Simulation summary

With r2SCAN+U, we obtain for α-Li3CrF6 a bulk modulus of 63 GPa. Measurements on FePd3 (atomically ordered cubic (Cu3Au type), Pm-3m) find a bulk modulus of 188 GPa (single crystal, high-pressure single-crystal neutron diffraction). Calculations on FePd3 (#194) with r²SCAN yield a bulk modulus of 185 GPa. Calculations on PdHf2Te2 (#139) with GGA-PBEsol yield a bulk modulus of 69 GPa. With r²SCAN, we obtain for TmFe6Sn6 (#191) a bulk modulus of 105 GPa. Calculations on Lu2HfN3 (#164) with PET-OMat-S (machine-learned potential) yield a bulk modulus of 210 GPa. With r²SCAN, we obtain for NiPt3 (#166) a bulk modulus of 244 GPa. With r²SCAN, we obtain for Ca8Al3 (P-1) a bulk modulus of 28 GPa. With r2SCAN+rVV10, we obtain for La4Bi2AsP (#10) a bulk modulus of 63 GPa.